Computed values

1. Sc2Mo2C3 [C2/m]: DFT (r2SCAN) heat of formation -0.53 eV/atom
2. D022-TiGa$_{3}$, (112) surface plane: DFT (r2SCAN) surface formation energy 1.34 J/m²
3. Ba$_{2}$ScIrO$_{6}$ [Fm$\bar{3}$m]: DFT (r2SCAN) electric field gradient (EFG) V$_{zz}$ at barium nuclei -0.02 ×10²¹ V/m², electric field gradient (EFG) V$_{zz}$ at scandium nuclei -0.01 ×10²¹ V/m², electric field gradient (EFG) V$_{zz}$ at oxygen nuclei 8.01 ×10²¹ V/m², EFG asymmetry parameter η at the O site 0.00, size of the O NMR quadrupolar coupling C$_{Q}$ 4.96 MHz, highest nuclear quadrupole resonance frequency of oxygen 1.49 MHz
4. vertical ZrNBr/WS$_{2}$ heterostructure of monolayers: r²SCAN+rVV10 binding energy between the layers 15.64 meV/Å^2, van der Waals gap 3.46 Å, interface dipole -0.066 eV
5. CsTaTeO$_{6}$ [P312]: DFT (r2SCAN) energy separation between the two highest valence bands 0.26 eV
6. Li$_{6}$NBr$_{3}$ [Ibca], point defect Br$_{N}$, site 8a at 0 0 0: r²SCAN with HSE06 band edges (remark: further charges may be stable) N$_{unpaired}$ (q = +2) 0.00, N$_{unpaired}$ (q = +1) 1, N$_{unpaired}$ (q = 0) 0.00
7. MgPd2PtO6 [Cmmm], holes: r²SCAN with spin–orbit coupling (remark: The undoped crystal's own electrons and holes change the coefficient by 10 μV/K or more up to 10²⁰ per cm³ at 300 K, up to 10²⁰ at 600 K and up to 10²¹ at 900 K, and the second set's often at heavier doping and lower temperature too. Those values hang on the gap, and on giving electrons and holes the same relaxation time. r2SCAN usually makes a gap too narrow. HSE06 gives these bands a gap of 0.32 eV) thermoelectric power at 300 K and a carrier density of 1e+18 cm⁻³ 105 uV/K, thermoelectric power at 300 K and a carrier density of 1e+19 cm⁻³ 115 uV/K, thermoelectric power at 300 K and a carrier density of 1e+20 cm⁻³ 170 uV/K, thermoelectric power at 300 K and a carrier density of 1e+21 cm⁻³ 76 uV/K
8. barium pentatitanate (BaTi$_{5}$O$_{11}$) [P2$_{1}$/c]: DFT-PBEsol average volume per atom 11.7 Å³/atom; vs experiment: volume = 11.77 Å³/atom (diffraction)